tetragonal Ba-Mg compound Ba3Mg2 in #123; r2SCAN (remark: metallic, and in good metals electrons carry most of the heat); Pugh ratio (K/G) 1.45; longitudinal sound velocity 2.80 km/s; transverse acoustic velocity 1.68 km/s; Debye sound velocity vD 1.85 km/s; characteristic Debye temperature Θ 153 K; lower limit of lattice thermal conductivity 0.26 W/(m K)
hexagonal titanium tungsten carbide Ti3WC4 in #194; r2SCAN; volume 10.1 Å^3/atom
orthorhombic Rh-Pt-Zn compound Rh5Pt6Zn in #71; r2SCAN; mean Bader charge on rhodium atoms 0.17 e; mean Bader charge on platinum atoms -0.26 e; mean Bader charge on zinc atoms 0.72 e
Sr2TiS8O28 in P21/c; r2SCAN; E_hull 0.0 meV atom⁻¹; cohesive energy of the solid 4.64 eV atom⁻¹; crystal density 2.71 g/cc
monoclinic yttrium platinum fluoride YPtF7 in #14; r2SCAN; E_hull 0.0 meV atom⁻¹; cohesive energy of the solid 4.62 eV atom⁻¹; crystal density 5.51 g/cc; formation energy with SOC -2.867 eV atom⁻¹
monoclinic K2RbBAs2 in #15; r²SCAN+rVV10 shifted to the HSE06 gap; long-wavelength index of refraction 2.21; high-frequency relative permittivity 4.90; 589 nm refractive index 2.51; Δn (long-wavelength limit) 0.689; birefringence Δn at 589 nm 1.107; optical absorption edge at 1 μm⁻¹ (direct transitions only) 2.66 eV
hexagonal gallium selenide (GaSe) in #187; r²SCAN+rVV10; ΔHf -0.68 eV atom⁻¹ [experiment: formation enthalpy -159 kJ/mol (298 K)]
orthorhombic lithium uranium chloride Li2UCl5 in #59; HSE06; calculated band gap Eg 3.06 eV
tetragonal Ba-Cu-Ga compound Ba2CuGa7 in #99; r2SCAN; interband ε2 at 0.5 eV 66; interband ε2 at 0.75 eV 41; interband ε2 at 1 eV 23; interband ε2 at 1.25 eV 18; interband ε2 at 1.5 eV 20; interband ε2 at 2 eV 22
Li4Sn3V5O16 in P1; r²SCAN+U; number of electrons in occupied 5s states per Sn atom 0.6; Sn 5s-band center vs. VBM (occupied states) -7.87 eV; number of electrons in occupied 5p states per Sn atom 0.9; Sn 5p-band center vs. VBM (occupied states) -5.60 eV; number of electrons in occupied 3d states per V atom 3.0; V 3d-band center vs. VBM (occupied states) -2.48 eV
monoclinic Cr-Ni-Rh compound Cr2Ni5Rh5 in #12; r2SCAN; total magnetic moment per atom 0.00 μB per atom
WMoMn4 in F-43m; r2SCAN; Re εr at 633 nm wavelength 5.0; imaginary part of the relative permittivity at 633 nm 32
monoclinic AlAgP2O7 in #14; r2SCAN; 46 component of the elastic stiffness tensor in Voigt notation -2.9 GPa
orthorhombic Ba-Al-Sn compound Ba3Al2Sn2 in #71; r2SCAN; ρa(300 K) 52 μΩ-cm; ρb(300 K) 93 μΩ-cm; electrical resistivity along the c axis at 300 K 780 μΩ-cm
P(010) (Cmce)/CaGeN2(001) (I-42d); r²SCAN+rVV10; work of separation W_sep 1.13 J m⁻²; shortest distance across the interface 1.58 Å; dipole-induced potential shift at the interface 1.02 eV
alpha-P4S4 in C2/c; r²SCAN+rVV10; shear modulus G 7.6 GPa; Young's modulus 18.9 GPa; Poisson's coefficient ν 0.25; crystal density 2.26 g/cc; B 12.7 GPa; universal anisotropy index A^U 1.7 [experiment: density 2.22 g/cm³ (α)]